Calculated properties

| formula | symmetry | case | functional | remark | result | expt. |
|---|---|---|---|---|---|---|
| gallium aluminum fluoride (GaAlF6) | R-3, rhombohedral | H_i defect, at the defect's most favorable μ limit | r²SCAN with HSE06 band edges | - | defect formation energy at mid-gap 0.92 eV | - |
| potassium aluminum hydride (KAlH2) | Cmcm, orthorhombic | - | r²SCAN | - | me*[001] 0.12 mₑ; effective electron mass in the a direction 0.76 mₑ; effective electron mass in the b direction 1.6 mₑ | - |
| Cu3Mg2SbO6 | R-3c, rhombohedral | neutral V_O defect, O-rich conditions | r²SCAN | - | defect formation energy without geometry optimisation 5.08 eV; total magnetic moment change ΔM 0.0 Bohr magnetons | - |
| CsAgLi2Sn2S4 | Cm, monoclinic | - | HSE | - | theoretical direct band gap 2.598 eV | - |
| Y-Mg-Ni compound YMgNi | P-62m, hexagonal | - | r²SCAN | - | Vzz at the Y nucleus 1.62 ×10²¹ V/m²; asymmetry parameter of the electric field gradient at Y 0.20; Vzz at the Mg nucleus 0.49 ×10²¹ V/m²; asymmetry parameter of the electric field gradient at Mg 0.81; size of the Mg NMR quadrupolar coupling CQ 2.35 MHz; highest-frequency Mg NQR line 0.641 MHz | - |
| sodium chromium hydride (Na3Cr2H9) | P-3m1, trigonal | - | r²SCAN | - | largest magnetic moment from the spin density integrated over an atomic sphere 2.03 Bohr magnetons | - |
| vanadium aluminum carbide (V3AlC) | Cmcm, orthorhombic | - | r²SCAN | - | average on-site harmonic force constant for vanadium 222 N/m; average on-site harmonic force constant for aluminum 178 N/m; average on-site harmonic force constant for carbon 293 N/m | - |
| NaVOF4 | P21/c, monoclinic | - | HSE | - | theoretical energy gap 5.37 eV | - |
| Ba-Sr-Zn compound Ba2Sr2Zn3 | R-3m, rhombohedral | - | r²SCAN | - | imaginary part of the interband dielectric function at 3 eV 4.6; imaginary part of the interband dielectric function at 5 eV 2.4 | - |
| massicot (PbO) | - | at 2 GPa | LDA | - | mh* (harmonic average over directions) 1.985 mₑ | - |
| Y-Ni-Ga compound Y2Ni2Ga | Cmmm, orthorhombic | - | r²SCAN | - | shear elastic modulus 39.9 GPa; E-modulus 104 GPa; Poisson ratio 0.31; density ρ 6.40 g/cc; modulus of hydrostatic compression 89.8 GPa; elastic anisotropy index Aᵁ 0.55 | - |
| CaZrRh | P4/nmm | - | r²SCAN | - | energy width ΔE of the hyperbolic window 0.05 eV; average imaginary part of the interband relative permittivity (800–2500 nm) 20 | - |
| Cu2HgGeSe2S2 | Fmm2 | electrons | r²SCAN+SOC | The undoped crystal's own electrons and holes change the coefficient by 10 μV/K or more up to 10¹⁸ per cm³ at 600 K and up to 10¹⁹ at 900 K, and the second set's often at heavier doping and lower temperature too. Those values hang on the gap, and on giving electrons and holes the same relaxation time. r2SCAN usually makes a gap too narrow. HSE06 gives these bands a gap of 0.81 eV | highest power factor normalised by the relaxation time at room temperature with a Seebeck coefficient of magnitude no less than 100 microvolts per K 1.0 ×10¹⁰ W/(m K² s); highest power factor normalised by the relaxation time at 600 K with a Seebeck coefficient of magnitude no less than 100 microvolts per K 5.7 ×10¹⁰ W/(m K² s) | - |
| HgIn4As4Se | R3m, rhombohedral | Se_As defect, position 3a, x/a = 0, y/b = 0, z/c = 0.05 | HSE | - | ε(0/+1) − Ev 0.30 eV; Ec − ε(0/+1) 0.00 eV | - |
| Zn-Ga-Al compound Zn4GaAl4 | I4/mmm, tetragonal | - | r²SCAN | - | wavelength of the reflectance dip 690 nm; reflectivity at the dip wavelength 76 % | - |
| strontium aluminum ruthenium oxide (Sr2AlRuO6) | R-3m, rhombohedral | - | r²SCAN | - | net magnetization 0.00 Bohr magnetons per atom | - |
| barium niobium oxide (Ba5Nb4O15) | P-3m1, trigonal | - | HSE | - | theoretical lowest direct bandgap 4.18 eV; theoretical band gap including spin-orbit coupling 4.14 eV | smallest direct gap 3.9 eV (powder, diffuse reflectance), band gap 3.85 eV (layered perovskite) |
| sillenite-type Bi12TiO20 | - | V_Bi defect | r²SCAN with HSE06 band edges | - | ε(+1/+2) − Ev 0.57 eV; Ec − ε(+1/+2) 2.96 eV; ε(0/+1) − Ev 1.12 eV; Ec − ε(0/+1) 2.41 eV | - |
| platinum nickel silicide (PtNi2Si4) | R-3m, rhombohedral | - | BLYP | - | density of states N(E) averaged over approximately EF ± 0.2 eV 0.307 states/eV per atom | - |
| silver sulfide (Ag2S) | P4/nmm, tetragonal | - | r²SCAN+rVV10 | - | density-of-states mass of conduction electrons 0.24 mₑ; electron effective density of states (Nc) at room temperature 3e+18 per cm³; splitting between the lowest and second-lowest conduction bands 1.04 eV; hole effective mass mp* 0.43 mₑ; hole DOS effective mass 0.75 mₑ; effective density of states at the valence band edge at room temperature 1.6e+19 per cm³ | Ag2S (α, monoclinic, P21/c): hole mass 7.8 m_e (density-of-states) |
| cadmium aluminum antimonide (CdAl3Sb5) | P21, monoclinic | - | r²SCAN | - | net magnetization 0.00 Bohr magnetons per atom | - |
| Cs2PdCl2F2 | Cmmm | - | r²SCAN+rVV10 | - | V/N 27.1 Å³/atom | - |
| Pt-Cu-Al compound Pt2CuAl5 | Pm, monoclinic | - | MACE-MPA-0 (machine-learned potential) | doubtful: it relaxed to a cell whose proportions differ from the given one's by over 8%; without LO-TO splitting | highest optical phonon frequency at Γ 377 cm-1 | - |
| BaAu5 | P6/mmm | - | HSE | - | density of states N(E) averaged over approximately EF ± 0.4 eV 0.355 states/eV per atom; highest zone-center phonon frequency of the computed cell 152.8 cm-1 | - |